Calculated properties

SrMg14FeO16 (Pmmm); r2SCAN+U; vibrational entropy (50 K) 13 J/(mol K); vibrational entropy (100 K) 77 J/(mol K); vibrational entropy (200 K) 304 J/(mol K); vibrational entropy (298 K) 522 J/(mol K); vibrational entropy (600 K) 1008 J/(mol K); vibrational entropy (1000 K) 1398 J/(mol K)
In4As3P (Pmm2); r2SCAN+rVV10; vibrational entropy (50 K) 46.4 J/(mol K); vibrational entropy (100 K) 114.4 J/(mol K); vibrational entropy (200 K) 220.8 J/(mol K); vibrational entropy (298 K) 293.6 J/(mol K); vibrational entropy (600 K) 428.0 J/(mol K); vibrational entropy (1000 K) 529.6 J/(mol K)
KMn(SeO4)2 (P-1); DFT-r2SCAN; vibrational entropy (50 K) 29 J/(mol K); vibrational entropy (100 K) 84 J/(mol K); vibrational entropy (200 K) 184 J/(mol K); vibrational entropy (298 K) 264 J/(mol K); vibrational entropy (600 K) 439 J/(mol K); vibrational entropy (1000 K) 582 J/(mol K)
La3Si6N11 (P4bm); DFT-r2SCAN; vibrational entropy (50 K) 16 J/(mol K); vibrational entropy (100 K) 62 J/(mol K); vibrational entropy (200 K) 174 J/(mol K); vibrational entropy (298 K) 282 J/(mol K); vibrational entropy (600 K) 546 J/(mol K); vibrational entropy (1000 K) 778 J/(mol K)
MgTiTeO6 (P-31c); DFT-r2SCAN; vibrational entropy (50 K) 6.3 J/(mol K); vibrational entropy (100 K) 28.8 J/(mol K); vibrational entropy (200 K) 87.3 J/(mol K); vibrational entropy (298 K) 144.0 J/(mol K); vibrational entropy (600 K) 274.5 J/(mol K); vibrational entropy (1000 K) 382.5 J/(mol K)
Au2SbS2 (C2/m); r2SCAN+rVV10; vibrational entropy (50 K) 52.5 J/(mol K); vibrational entropy (100 K) 99.0 J/(mol K); vibrational entropy (200 K) 164.5 J/(mol K); vibrational entropy (298 K) 208.5 J/(mol K); vibrational entropy (600 K) 292.5 J/(mol K); vibrational entropy (1000 K) 355.0 J/(mol K)
CaSbF5 (P2_1/c); DFT-r2SCAN; vibrational entropy (50 K) 20.3 J/(mol K); vibrational entropy (100 K) 60.2 J/(mol K); vibrational entropy (200 K) 135.8 J/(mol K); vibrational entropy (298 K) 193.2 J/(mol K); vibrational entropy (600 K) 306.6 J/(mol K); vibrational entropy (1000 K) 393.4 J/(mol K)
Sr3Sc(BO3)3 (R-3); DFT-r2SCAN; vibrational entropy (50 K) 18 J/(mol K); vibrational entropy (100 K) 75 J/(mol K); vibrational entropy (200 K) 195 J/(mol K); vibrational entropy (298 K) 293 J/(mol K); vibrational entropy (600 K) 509 J/(mol K); vibrational entropy (1000 K) 694 J/(mol K)
BaPtGe3 (I4mm); DFT-r2SCAN; vibrational entropy (50 K) 24.5 J/(mol K); vibrational entropy (100 K) 75.5 J/(mol K); vibrational entropy (200 K) 149.0 J/(mol K); vibrational entropy (298 K) 196.5 J/(mol K); vibrational entropy (600 K) 282.0 J/(mol K); vibrational entropy (1000 K) 345.5 J/(mol K)
rock-salt thallous bromide (TlBr) (Fm-3m); r2SCAN+rVV10; vibrational entropy (50 K) 39.6 J/(mol K); vibrational entropy (100 K) 70.0 J/(mol K); vibrational entropy (200 K) 103.4 J/(mol K); vibrational entropy (298 K) 123.2 J/(mol K); vibrational entropy (600 K) 157.8 J/(mol K); vibrational entropy (1000 K) 183.4 J/(mol K); vs expt.: TlBr (Pm-3m): standard entropy = 120.5 J/(mol K) (298.15 K, evaluated compilation)
Na2UTeO7 (Ama2); DFT-r2SCAN; vibrational entropy (50 K) 20 J/(mol K); vibrational entropy (100 K) 69 J/(mol K); vibrational entropy (200 K) 166 J/(mol K); vibrational entropy (298 K) 244 J/(mol K); vibrational entropy (600 K) 410 J/(mol K); vibrational entropy (1000 K) 543 J/(mol K)
Ca3MgS4 (P4/mmm); DFT-r2SCAN; vibrational entropy (50 K) 15.2 J/(mol K); vibrational entropy (100 K) 64.0 J/(mol K); vibrational entropy (200 K) 160.8 J/(mol K); vibrational entropy (298 K) 231.2 J/(mol K); vibrational entropy (600 K) 364.0 J/(mol K); vibrational entropy (1000 K) 464.8 J/(mol K)
iron(III) phosphinate (Fe(H2PO2)3) (R-3); r2SCAN+rVV10; vibrational entropy (50 K) 18 J/(mol K); vibrational entropy (100 K) 59 J/(mol K); vibrational entropy (200 K) 144 J/(mol K); vibrational entropy (298 K) 216 J/(mol K); vibrational entropy (600 K) 389 J/(mol K); vibrational entropy (1000 K) 550 J/(mol K)
CdBe2Se3 (Fdd2); DFT-r2SCAN; vibrational entropy (50 K) 20.4 J/(mol K); vibrational entropy (100 K) 58.2 J/(mol K); vibrational entropy (200 K) 123.6 J/(mol K); vibrational entropy (298 K) 172.2 J/(mol K); vibrational entropy (600 K) 268.8 J/(mol K); vibrational entropy (1000 K) 343.8 J/(mol K)
PrMgPt (P-62m); DFT-r2SCAN; vibrational entropy (50 K) 20.7 J/(mol K); vibrational entropy (100 K) 52.2 J/(mol K); vibrational entropy (200 K) 95.7 J/(mol K); vibrational entropy (298 K) 123.6 J/(mol K); vibrational entropy (600 K) 174.9 J/(mol K); vibrational entropy (1000 K) 213.0 J/(mol K)
alpha-manganese gallium sulfide (MnGa2S4); DFT-r2SCAN; vibrational entropy (50 K) 20.3 J/(mol K); vibrational entropy (100 K) 65.1 J/(mol K); vibrational entropy (200 K) 145.6 J/(mol K); vibrational entropy (298 K) 205.1 J/(mol K); vibrational entropy (600 K) 320.6 J/(mol K); vibrational entropy (1000 K) 408.1 J/(mol K)
orthorhombic NiGe (Pnma); DFT-r2SCAN; vibrational entropy (50 K) 3.8 J/(mol K); vibrational entropy (100 K) 17.0 J/(mol K); vibrational entropy (200 K) 42.4 J/(mol K); vibrational entropy (298 K) 60.4 J/(mol K); vibrational entropy (600 K) 93.8 J/(mol K); vibrational entropy (1000 K) 119.0 J/(mol K)
Tb3Au3Sb4 (I-43d); DFT-r2SCAN; vibrational entropy (50 K) 78 J/(mol K); vibrational entropy (100 K) 198 J/(mol K); vibrational entropy (200 K) 353 J/(mol K); vibrational entropy (298 K) 450 J/(mol K); vibrational entropy (600 K) 622 J/(mol K); vibrational entropy (1000 K) 749 J/(mol K)
SrCaW2O8 (I-4m2); DFT-r2SCAN; vibrational entropy (50 K) 35 J/(mol K); vibrational entropy (100 K) 100 J/(mol K); vibrational entropy (200 K) 214 J/(mol K); vibrational entropy (298 K) 299 J/(mol K); vibrational entropy (600 K) 475 J/(mol K); vibrational entropy (1000 K) 619 J/(mol K)
Mg30ZnFeO32 (P4/mmm); r2SCAN+U; vibrational entropy (50 K) 13 J/(mol K); vibrational entropy (100 K) 96 J/(mol K); vibrational entropy (200 K) 480 J/(mol K); vibrational entropy (298 K) 890 J/(mol K); vibrational entropy (600 K) 1837 J/(mol K); vibrational entropy (1000 K) 2611 J/(mol K)
CaBi2TiO6 (R3); DFT-r2SCAN; vibrational entropy (50 K) 30 J/(mol K); vibrational entropy (100 K) 77 J/(mol K); vibrational entropy (200 K) 169 J/(mol K); vibrational entropy (298 K) 244 J/(mol K); vibrational entropy (600 K) 400 J/(mol K); vibrational entropy (1000 K) 523 J/(mol K)
distrontium silicate (Sr2SiO4) (Fddd); DFT-r2SCAN; vibrational entropy (50 K) 12.6 J/(mol K); vibrational entropy (100 K) 42.0 J/(mol K); vibrational entropy (200 K) 100.8 J/(mol K); vibrational entropy (298 K) 148.4 J/(mol K); vibrational entropy (600 K) 250.6 J/(mol K); vibrational entropy (1000 K) 334.6 J/(mol K); vs expt.: Sr2SiO4 (phase not stated): standard entropy = 35.8 cal/(mol K) (298 K)
La3AgSnSe7 (P6_3); r2SCAN+rVV10; vibrational entropy (50 K) 74 J/(mol K); vibrational entropy (100 K) 199 J/(mol K); vibrational entropy (200 K) 377 J/(mol K); vibrational entropy (298 K) 490 J/(mol K); vibrational entropy (600 K) 695 J/(mol K); vibrational entropy (1000 K) 847 J/(mol K)
Y2ZnRhO6 (P21/c); DFT-r2SCAN; vibrational entropy (50 K) 11 J/(mol K); vibrational entropy (100 K) 48 J/(mol K); vibrational entropy (200 K) 131 J/(mol K); vibrational entropy (298 K) 203 J/(mol K); vibrational entropy (600 K) 357 J/(mol K); vibrational entropy (1000 K) 480 J/(mol K)